1. Sr$_3$Cr$_2$ZrO$_9$ (space group C2): r²SCAN+U theoretical band gap 0.80 eV
2. Sc5Mg4Pt4 (space group I4/m): r²SCAN (remark: metallic, and in good metals electrons carry most of the heat) ratio of bulk modulus to shear modulus 4.13, longitudinal speed of sound 4.09 km/s, sound velocity v$_T$ (shear mode) 1.75 km/s, Debye sound velocity v$_D$ 1.98 km/s, T$_{Debye}$ 219 K, glass limit of κ$_{lat}$ 0.59 W/(m·K)
3. Ba$_3$Se (space group R-3m): HSE06 mean atomic volume 53.8 Å3/atom
4. Ba$_3$U$_4$O$_{12}$ (space group C2/m): r²SCAN+U magnetic moment 0.00 μ_B/atom
5. kagome Fe$_3$Sn$_2$: GGA-PBEsol current-weighted MFP at room temperature 5.0 nm, current spin polarization (majority spin positive) 56 %
6. C$_{18}$H$_{16}$N$_2$O$_2$ (space group P-1): r²SCAN+rVV10 mean Bader charge on carbon atoms 0.16 e, mean Bader charge on hydrogen atoms 0.14 e, mean Bader charge on oxygen atoms -1.23 e, mean Bader charge on nitrogen atoms -1.32 e
7. MgZnAl4 (space group Pmmm): r²SCAN unscreened intraband plasma energy 9.83 eV, lowest of the three principal unscreened plasma energies 9.03 eV, energy of the lowest-lying plasmon 14.59 eV, negative of the ratio of the real to the imaginary part of the permittivity at 633 nm 1.3, solar-weighted absorptance of an optically thick sample 12 %, light transmittance τ$_v$ of a 10 nm layer 9 %
8. Lu(BH4)3 (space group Fm-3c): r²SCAN minimum B–H interatomic distance 1.22 Å, minimum Lu–H interatomic distance 2.26 Å
9. Ca6AsN2Br3 (space group C2/m): r²SCAN + spin-orbit coupling VB spin splitting 0.00 meV, linear spin-splitting coefficient for holes 0.00 eV Å, CB spin splitting 0.00 meV, linear spin-splitting coefficient of the conduction band 0.00 eV Å
10. AsPO$_2$F$_2$ (space group P1): SevenNet-0+D3(BJ) (machine-learned potential) (remark: doubtful: the cell and its end members may not have kept one structure) enthalpy of mixing ΔH$_{mix}$ from the Cc end members AsOF and POF -7.222 meV/atom
11. CaMg$_5$P$_4$ (space group P-3m1), neutral point defect Vac$_{P}$ (next to 3 Ca and 4 Mg), 40-atom cell: r²SCAN+D4 theoretical energy gap between occupied and unoccupied states 0.000 eV
12. Yb$_2$Ag$_7$ (space group Cmcm): r²SCAN C44 25.7 GPa, C55 27.5 GPa, C66 29.3 GPa
13. In$_4$AlP$_3$Sb$_2$ (space group Imm2), on the lattice of In4AlAs3Sb2: GGA-PBEsol lowest zone-center optical phonon frequency (negative if imaginary) 36.64 1/cm
14. Y$_2$RuNi$_3$Ga$_4$ (space group P-4m2), neutral point defect Vac$_{Ga}$ (site 1 of 3), 30-atom cell: r²SCAN electronic density of states near the Fermi level (within about 0.4 eV) 0.562 states/eV per atom
15. Dy3Ir3Ga8 (space group Immm): r²SCAN spectral reflectance R(λ) at 450 nm 48 %, spectral reflectance R(λ) at 550 nm 51 %, spectral reflectance R(λ) at 633 nm 49 %, spectral reflectance R(λ) at 650 nm 49 %
16. V$_2$IrN (space group R-3m): r²SCAN magnitude of the N quadrupole coupling constant 0.126 MHz, highest nuclear quadrupole resonance frequency of nitrogen 0.095 MHz
17. Sr4Pd5PtP6 (space group Immm): the Boltzmann equation for a metal (on r²SCAN's electron-phonon coupling, with PBEsol's spin-orbit correction) electron λ$_{mfp}$ (300 K, r2SCAN, any SOC correction applied) 5.4 nm, intrinsic (phonon-limited) resistivity ρ$_e$-ph at room temperature (r²SCAN plus SOC correction, if any) 67.37 μΩ·cm, r2SCAN resistivity of a square wire of width 8 nm at room temperature, including any spin-orbit correction 69.7 μΩ·cm, τ$_{Drude}$(300 K) 9.0 fs, resistivity anisotropy ρ$_{max}$/ρ$_{min}$ (r2SCAN, with any spin-orbit correction) 2.56, electrical resistivity due to phonon scattering at room temperature in the direction of highest conductivity (r²SCAN plus any spin-orbit coupling correction) 53.55 μΩ·cm
18. TiNiP$_2$ (space group Pnma): r²SCAN mean atomic volume 13.2 Å3/atom
19. LiBa$_4$LaIr$_2$O$_{12}$ (space group R-3m): r²SCAN magnetic moment 0.00 μ_B/atom
20. 2D heterostructure PbI$_2$/MoSe$_2$: r²SCAN+rVV10 with HSE06 band edges (remark: this method failed a lab check: barrier for holes) barrier height for holes going from MoSe$_2$ to PbI$_2$ 1.19 eV
21. In$_2$SiSe$_3$ (space group P-1): r²SCAN+rVV10 B$_0$ 19 GPa
22. Ba3Dy2P4S16 (space group Pbcn): revPBE a 19.820 Å, b lattice parameter 10.606 Å, unit cell dimension c 12.990 Å; vs expt.: a = 19.112, b = 10.265, c = 12.602 Å (293 K, diffraction, on the paper's own axes)
23. Cu$_2$B$_2$SeS$_3$ (space group C2): r²SCAN Frohlich constant for electrons 0.172, E$_b$ (electron polaron) 11 meV, electron effective mass including polaronic renormalisation 0.46 mₑ, valence-band Fröhlich constant 0.211, polaron binding energy E$_p$ (holes) 13 meV
24. K$_2$MgSiO$_4$ (space group Pca2$_1$): r²SCAN electron density-of-states effective mass 0.46 mₑ, effective density of states at the conduction band edge at room temperature 7.8e+18 per cm³, energy separation to the next conduction band 0.60 eV, effective hole mass 11 mₑ, density-of-states mass m$_d$* for holes 12 mₑ, 300 K effective density of valence-band states N$_V$ 9.9e+20 per cm³
25. A-site-ordered perovskite YCu$_3$Co$_4$O$_{12}$: r²SCAN+U ratio of bulk modulus to shear modulus 1.82, longitudinal speed of sound 8.10 km/s, sound velocity v$_T$ (shear mode) 4.56 km/s, Debye sound velocity v$_D$ 5.07 km/s, T$_{Debye}$ 729 K, glass limit of κ$_{lat}$ 2.2 W/(m·K)
26. Ba2Al2S5 (space group C2/c), (100) surface, ending in S over S and Ba, from the bulk band edges: HSE06 surface ionisation energy 6.61 eV
27. ordered ZnSe$_{0.8}$S$_{0.2}$ (space group R3m): r²SCAN mean atomic volume 22.1 Å3/atom
28. Mn$_2$CoSn (space group Imm2): r²SCAN B$_0$ 101 GPa
29. 4H-carborundum (space group P6$_3$mc), N$_{i}$–N$_{i}$ center: HSE06 (remark: the host may rearrange around N_i–N_i(+2)) net magnetic moment of the defect with charge +2 0 μ_B
30. Sr$_2$Ru$_3$O$_{12}$ (space group I4$_1$/a): r²SCAN mass density 4.17 g/cm3, E$_{hull}$ (compound itself excluded from the hull) 63 meV/atom, E$_{coh}$ per atom 4.79 eV per atom, DOS at the Fermi level 0.37 per eV per atom
31. MgY$_2$ScC (space group P4/mmm): r²SCAN a 5.042 Å, unit cell dimension c 4.532 Å
32. AgInSeS (space group I2$_1$2$_1$2$_1$): r²SCAN+rVV10 heat of formation -0.53 eV per atom